a film of Pd on InP(001) was studied in r²SCAN, where its interface energy equals -1.77 J/m².
CuAu-ordered CuInS2 was studied in WC, where its calculated band gap equals 0.0 eV. Measurements on CuInS2 (chalcopyrite, I-42d) find a band gap of 1.53 eV (single crystal, 300 K, spectroscopic ellipsometry).